MoB4 (P63/mmc); PET-OMAD-S (machine-learned potential); minimum optical phonon frequency ω_min at the Γ point (imaginary modes negative): 125.8 cm⁻¹; average linear thermal expansion coefficient at 300 K: 5.673 10⁻⁶/K; Grüneisen coefficient at a temperature of 300 K: 1.401; C_p(300 K): 74.85 J/(mol K); third-law entropy at 298.15 K: 52.25 J/(mol K) [lab value: MoB4 (phase not stated): linear thermal expansion coefficient 6.5 10⁻⁶/K]
Fe3GaSn2 (P6/mmm); PBEsol+DMFT; Sommerfeld constant: 177.06 mJ/(mol K²)
LaCoIr (Imma), at 20 GPa; PBEsol+DMFT; Sommerfeld constant: 6.489 mJ/(mol K²)
WRu7 (P-6m2); DFT (r2SCAN); isobaric heat capacity at 300 K: 192.0 J/(mol K); specific heat c at T = 300 K: 0.215 kJ/(kg K); electronic heat capacity: 4.0 J/(mol K)
La3CuAg2In3 (P-62m, #189); DFT (r2SCAN); distance to the convex hull: 15 meV atom⁻¹; energy of cohesion: 3.68 eV/atom; N(E_F): 0.62 per eV per atom; γ_band: 13.14 mJ/(mol K²); density ρ: 7.63 g cm⁻³
NiAs-type niobium(II) sulfide (NbS) (P63/mmc, #194); PBEsol+DMFT; Sommerfeld constant: 3.594 mJ/(mol K²)
TiAu3Al (Pm-3m, #221); DFT (r2SCAN); distance to the convex hull: 83 meV atom⁻¹; energy of cohesion: 4.09 eV/atom; N(E_F): 0.59 per eV per atom; γ_band: 6.95 mJ/(mol K²); density ρ: 12.99 g cm⁻³; formation energy with SOC: -0.408 eV/atom
LaRh3As (I4mm, #107); DFT (r2SCAN); distance to the convex hull: 15 meV atom⁻¹; energy of cohesion: 5.41 eV/atom; N(E_F): 0.54 per eV per atom; γ_band: 6.40 mJ/(mol K²); density ρ: 9.53 g cm⁻³
sodium tetrachloropalladate(II) (Na2PdCl4) (P4/ncc, #130); DFT (r2SCAN); vibrational entropy at 50 K: 34.3 J/(mol K); vibrational entropy at 100 K: 93.1 J/(mol K); vibrational entropy at 200 K: 186.2 J/(mol K); vibrational entropy at 298 K: 249.9 J/(mol K); vibrational entropy at 600 K: 367.5 J/(mol K); vibrational entropy at 1000 K: 455.7 J/(mol K)
η-TiNi3; DFT (r2SCAN); isochoric heat capacity C_V at T = 50 K: 12.4 J/(mol K); isochoric heat capacity C_V at T = 100 K: 48.8 J/(mol K); isochoric heat capacity C_V at T = 200 K: 81.6 J/(mol K); isochoric heat capacity C_V at T = 298 K: 90.8 J/(mol K); isochoric heat capacity C_V at T = 600 K: 97.6 J/(mol K); isochoric heat capacity C_V at T = 1000 K: 98.8 J/(mol K) [lab value: heat capacity 93.5 J/(mol K) (298 K)]
rock-salt ScSb (Fm-3m); r²SCAN, harmonic; harmonic vibrational entropy at 298 K from r2SCAN: 71.2 J/(mol K); r2SCAN maximum zone-center phonon frequency without the nonanalytic correction: 210 cm⁻¹; softest unstable phonon frequency calculated with the r2SCAN functional (negative, or 0 if there is none): 0 cm⁻¹; r2SCAN wavenumber of the lowest Γ-point optical phonon (negative when imaginary): 210 cm⁻¹; avg. phonon freq. (DFT, r2SCAN): 151 cm⁻¹; r2SCAN zero-point vibrational energy: 28.1 meV atom⁻¹
Y3Ni6Si2 (Im-3m, #229); DFT (r2SCAN); distance to the convex hull: 0.0 meV atom⁻¹; energy of cohesion: 5.15 eV/atom; N(E_F): 0.28 per eV per atom; γ_band: 7.2 mJ/(mol K²); density ρ: 6.74 g cm⁻³
CsC4O2N2H3S (C2/m, #12); DFT (r2SCAN); vibrational entropy at 50 K: 39 J/(mol K); vibrational entropy at 100 K: 86 J/(mol K); vibrational entropy at 200 K: 156 J/(mol K); vibrational entropy at 298 K: 211 J/(mol K); vibrational entropy at 600 K: 343 J/(mol K); vibrational entropy at 1000 K: 472 J/(mol K)
Sc2FeCo3 (R-3m, #166); PBEsol+DMFT; Sommerfeld constant: 45.660 mJ/(mol K²)
LaAtBr (Cmcm, #63); r²SCAN+rVV10; distance to the convex hull: 32 meV atom⁻¹; N(E_F): 0.34 per eV per atom; γ_band: 2.40 mJ/(mol K²); density ρ: 6.69 g cm⁻³; formation energy with SOC: -1.636 eV/atom
alpha-Mg4B2S6O25; DFT (r2SCAN); isochoric heat capacity C_V at T = 50 K: 78 J/(mol K); isochoric heat capacity C_V at T = 100 K: 211 J/(mol K); isochoric heat capacity C_V at T = 200 K: 414 J/(mol K); isochoric heat capacity C_V at T = 298 K: 551 J/(mol K); isochoric heat capacity C_V at T = 600 K: 766 J/(mol K); isochoric heat capacity C_V at T = 1000 K: 858 J/(mol K)
HfTeO5 (C2/c, #15); DFT (r2SCAN); vibrational entropy at 50 K: 7.0 J/(mol K); vibrational entropy at 100 K: 30.1 J/(mol K); vibrational entropy at 200 K: 82.6 J/(mol K); vibrational entropy at 298 K: 128.1 J/(mol K); vibrational entropy at 600 K: 229.6 J/(mol K); vibrational entropy at 1000 K: 313.6 J/(mol K)
CaLaPt2 (Amm2); DFT (r2SCAN); distance to the convex hull: 0.0 meV atom⁻¹; energy of cohesion: 5.49 eV/atom; N(E_F): 0.48 per eV per atom; γ_band: 4.48 mJ/(mol K²); density ρ: 9.83 g cm⁻³; formation energy with SOC: -1.096 eV/atom
Sc3Co8Ge (R3m, #160); DFT (r2SCAN); distance to the convex hull: 94 meV atom⁻¹; energy of cohesion: 4.70 eV/atom; N(E_F): 0.91 per eV per atom; γ_band: 25.7 mJ/(mol K²); density ρ: 7.02 g cm⁻³
Zn17In2 (R-3m); DFT (r2SCAN); distance to the convex hull: 71 meV atom⁻¹; energy of cohesion: 1.50 eV/atom; N(E_F): 0.30 per eV per atom; γ_band: 13.3 mJ/(mol K²); density ρ: 7.30 g cm⁻³
doubly substituted CuSn (Cu → Zn at 1 of 10 Cu sites, Sn → Al at 2 of 10 Sn sites); DFT (r2SCAN) (remark: it fails the test of stability); (V_compound − V_elements)/V_elements: -2.26 %; formation energy: -0.0362 eV/atom; energy relative to competing phases: 0.068 eV/atom
scheelite lutetium vanadate (LuVO4); DFT (r2SCAN); 300 K volume: 11.42 Å^3/atom; ρ(300 K): 7.03 g cm⁻³; B_static: 165 GPa; K(T = 0 K): 161 GPa; K(T = 300 K): 159 GPa; isobaric heat capacity at 300 K: 111.6 J/(mol K) [lab value: LuVO4 (I41/amd): volume 12.80 Å³/atom (298 K, diffraction), bulk modulus 147 GPa (powder, high-pressure X-ray diffraction in methanol-ethanol); LuVO4 (zircon type, I41/amd): density 6.23 g/cm³]
Sc3Al2 (P42/mnm, #136); DFT (r2SCAN); distance to the convex hull: 32 meV atom⁻¹; energy of cohesion: 4.24 eV/atom; N(E_F): 0.70 per eV per atom; γ_band: 8.25 mJ/(mol K²); density ρ: 2.96 g cm⁻³
Cs2Ba3Mo3Re2O20 (I41/a, #88); r²SCAN, quasi-harmonic to first order, at constant pressure, with the electrons' part, if any; r2SCAN-calculated heat capacity Cp at 300 K: 588 J/(mol K)